cadmium zinc sulfide CdZn3S4 (I-42m) | r²SCAN | formation enthalpy -0.93 eV per atom
In2Al2AsSb3 (Pmm2) | HSE | formation enthalpy -0.29 eV per atom
intermetallic Mg4RhNi2Ag (R-3m) | SevenNet-0 (machine-learned potential) | formation enthalpy -0.28 eV per atom
terbium chromium tantalum oxide Tb2CrTaO7 (P4122) | r2SCAN+U | formation enthalpy -3.45 eV per atom
C10H14N2O8P2Zn2 (P21/c) | r2SCAN+rVV10 | formation enthalpy -0.71 eV per atom
molybdenum ruthenium phosphide MoRu3P2 (Pmc21) | r²SCAN | formation enthalpy -0.55 eV per atom
C18H26Lu2N2O20 (P-1) | r2SCAN+rVV10 | formation enthalpy -0.95 eV per atom
β-lithium iron(II) phosphate | r2SCAN+U | formation enthalpy -2.35 eV per atom; vs experiment: LiFePO4 (Pnma): formation enthalpy -1616 kJ/mol (high-temperature drop calorimetry)
thallium copper uranium telluride Tl2Cu2UTe4 (C2/m) | r2SCAN+rVV10 | formation enthalpy -0.50 eV per atom
La2S3 (Pnma) | revTPSS | formation enthalpy -2.29 eV per atom; vs experiment: formation enthalpy -1287 kJ/mol (orthorhombic)
C6H13InO3 (P1) | r2SCAN+rVV10 | formation enthalpy -0.37 eV per atom
TlMnPuBr6 (P-31c) | r2SCAN+U | formation enthalpy -1.52 eV per atom
cesium hafnium antimonide CsHf3Sb5 (P6/mmm) | r²SCAN | formation enthalpy -0.45 eV per atom
copper indium selenide (CuInSe2) (R-3m) | HSE | formation enthalpy -0.38 eV per atom; vs experiment: CuInSe2 (I-42d): formation enthalpy -200 kJ/mol
iron aluminum sulfide Fe2Al2S5 (P2/c) | r2SCAN+rVV10 | formation enthalpy -0.86 eV per atom
calcium silver arsenide CaAgAs (P63mc) | r²SCAN | formation enthalpy -0.86 eV per atom
O3-type sodium thiochromite (R-3m) | r²SCAN | formation enthalpy -1.27 eV per atom
sphalerite zinc monoselenide | r²SCAN | formation enthalpy -0.85 eV per atom; vs experiment: formation enthalpy -163 kJ/mol (stilleite)
rhodium copper telluride RhCuTe4 (P2/m) | r2SCAN+D3(BJ) | formation enthalpy -0.26 eV per atom
strontium rhodium hydride SrRh2H8 (Cmmm) | r²SCAN | formation enthalpy -0.28 eV per atom
intermetallic MgZr2Rh2 (Immm) | r²SCAN | formation enthalpy -0.65 eV per atom
barium cobalt sulfide Ba4CoS5 (P21/m) | HSE | formation enthalpy -2.00 eV per atom
intermetallic Ca2Pd7 (R-3m) | r²SCAN | formation enthalpy -0.51 eV per atom
C38H24Co2N6O10 (P-1) | r2SCAN+rVV10 | formation enthalpy -0.25 eV per atom